Computed values

Task: estimate the SCAN0 result for Cu₂Sb₂O₂SSe in No. 99.
Answer: calculated direct band gap 2.239 eV

Q: What does DFT-HSE06 give for chalcopyrite CuAlS₂ (+2% biaxial strain in the (110) plane)?
A: The calculated direct band gap is 3.053 eV and the median optical transition energy is 7.762 eV.
In experiments on unstrained CuAlS2 (I-42d), the band gap is 3.49 eV (300 K, optical).

Task: estimate the DFT-HSE06 result for BaSbAsO₆ in No. 149.
Answer: calculated direct band gap 5.117 eV and reciprocal of the direction-averaged inverse hole effective mass 2.802 m₀

Task: estimate the B3PW91 result for Ca₂HfO₄ in No. 139.
Answer: calculated direct band gap 5.733 eV

Q: What does HSE06+D3(BJ) give for In2SeS in Cm?
A: The calculated direct band gap is 2.181 eV.

Q: What does WC give for SrHfO₃ in No. 63 (-1% uniaxial strain along [100])?
A: The calculated direct band gap is 3.667 eV.
Experiment gives SrHfO3 (Pnma) a band gap of 6.1 eV (film, spectroscopic ellipsometry).

Q: What does TPSSh give for CsZnSb in No. 160?
A: The calculated direct band gap is 1.117 eV.

Q: What does B3LYP give for CCl₄ in No. 15?
A: The calculated direct band gap is 6.282 eV.

Task: estimate the sX-LDA result for a free-standing 2D crystal of GeBiSbTe₄.
Answer: calculated direct band gap 0.592 eV

Q: What does sX-LDA give for stannite-type Cu₂CdSiTe₄?
A: The calculated direct band gap is 1.275 eV.

Task: estimate the HSE06+D3(BJ) result for C₂H₇N₃O₂ in No. 2 (at 4 GPa).
Answer: calculated direct band gap 5.036 eV and reciprocal of the direction-averaged inverse hole effective mass 2.711 m₀

Task: estimate the DFT-HSE06 result for NbPtGa in F-43m (+2% uniaxial strain along [001], other dimensions held).
Answer: calculated direct band gap 0.968 eV